{"formula": "orthorhombic Al3P2Sb", "sg": "#44", "xc": "TPSS", "volume [Å³ per atom]": 23.4}
{"formula": "Heusler ScPd2Sn", "sg": "Fm-3m", "xc": "PET-OMAD-S (machine-learned potential)", "volume [Å³ per atom]": 17.1, "lab value": "volume 17.19 Å³/atom (diffraction)"}
{"formula": "cubic ThFe2", "sg": "#227", "xc": "r²SCAN", "volume [Å³ per atom]": 17.4, "lab value": "ThFe2 (I4/mmm): volume 26.69 Å³/atom (diffraction)"}
{"formula": "monoclinic SiH3", "sg": "#14", "xc": "r²SCAN+D3", "volume [Å³ per atom]": 13.1}